Simulation summary

With DFT-r2SCAN, we obtain for Ag2Al2TeS3 [C2] a V/N of 23 Å3/atom.
With DFT-r2SCAN, we obtain for Ca2BeWO6 [Fm-3m] a K_0 of 173 GPa.
With DFT-r2SCAN, we obtain for Mg3TiTa3N8 [R-3m] a reflectance at 450 nm of 35 %, a reflectance at 550 nm of 29 %, a reflectance at 633 nm of 23 % and a reflectance at 650 nm of 22 %.
Calculations on TaMo5 [C2/m] with DFT-r2SCAN yield a lattice constant a of 7.769 Å, a cell length b of 4.487 Å, a unit-cell parameter c of 5.496 Å, a density ρ of 11.45 g cm⁻³, a mean NN distance of 2.739 Å and a mean separation ⟨d⟩ between tantalum and its 8 closest neighbors of 2.753 Å.
With r2SCAN+rVV10, we obtain for K3SnTe3 [P21/c] a Wulff shape elongation of 1.1, a flatness of the Wulff polyhedron of 1.02, a fraction of the Wulff shape covered by the predominant {hkl} family of 32 %, a ⟨γ⟩_Wulff of 0.28 J/m², a 5 nm particle formation energy of -0.897 eV/atom and an ECS sphericity of 0.914.
With r2SCAN + SOC, we obtain for hole-type charge carriers in HgGeS [Pmmn] (remark: The undoped crystal's own electrons and holes change the coefficient by 10 μV/K or more up to 10²⁰ per cm³ at 300 K, up to 10²⁰ at 600 K and up to 10²⁰ at 900 K, and the second set's often at heavier doping and lower temperature too. Those values, of which some even have their sign reversed, hang on the overlap, and on giving electrons and holes the same relaxation time. r2SCAN can close a real gap. HSE06 gives these bands no gap) a S (600 K, doping 1e+18 cm⁻³) of -14 μV/K, a S (600 K, doping 1e+19 cm⁻³) of -12 μV/K, a S (600 K, doping 1e+20 cm⁻³) of 3 μV/K and a S (600 K, doping 1e+21 cm⁻³) of 38 μV/K.
Calculations on SrY2Si3O10 [P-1] with DFT-r2SCAN yield a density of states effective mass for electrons of 0.51 m_0, an electron effective density of states (Nc) at 300 K of 9e+18 cm⁻³, a spacing of the two lowest CBs of 0.44 eV, a m_h* of 7.6 m_0, a valence band DOS mass of 9.5 m_0 and an effective valence band density of states (300 K) of 7.4e+20 cm⁻³.
Calculations on Sc2Se3 [Fddd] (-1% biaxial strain in the (001) plane) with SG4 yield an E_strain of 1.751 meV atom⁻¹ and a ⟨σ_∥⟩ (tension positive) of -1.154 GPa.
Measurements on unstrained MgSiAs2 (I-42d) find a band gap of 1.83 eV. With B3PW91, we obtain for chalcopyrite MgSiAs2 [I-42d] (+3% biaxial strain in the (001) plane) a calculated VBM–CBM gap of 2.0 eV.
With DFT-r2SCAN, we obtain for the neutral point defect v_Fe in Sc6FeTe2 [P-62m] (Fe-rich) a formation energy before relaxation of 1.09 eV and a net moment change of -1.8 μB.
With r2SCAN+rVV10 shifted to the HSE06 gap, we obtain for C14H9Cl2N [P-1] a n(589 nm) at 32° from the b axis of 1.61, a principal refractive index at 589 nm (19° from a) of 2.07 and a n at 589 nm along the indicatrix axis 27° from the crystallographic c axis of 2.39.
Calculations on Y5Mg2Ni2 [Cmce] with DFT-r2SCAN yield a 400–700 nm absorption cross section per volume of a sphere in water in the small-particle limit of 20 μm²/μm³ and a 700–1350 nm absorption cross section per volume of a sphere in water in the small-particle limit of 5.7 μm²/μm³.
Calculations on a film of TaC (100) on NdPt2 (100) with r2SCAN+rVV10 yield a work of separation W_sep of 2.20 J/m², a smallest cross-interface atomic separation of 2.14 Å and a CPD of -0.693 eV.
With r2SCAN with HSE06 band edges, we obtain for the point defect H_i in C-type Lu2Si2O7 (in the growth that favours it most) a defect formation enthalpy with the Fermi energy at midgap of 1.26 eV.
Calculations on Rb2SrMn4P4 [Amm2] with r2SCAN+rVV10 yield a V/N of 23 Å3/atom.
Calculations on CaNb4O6 [P4/mmm] with DFT-r2SCAN yield an E_form of -2.6 eV/atom.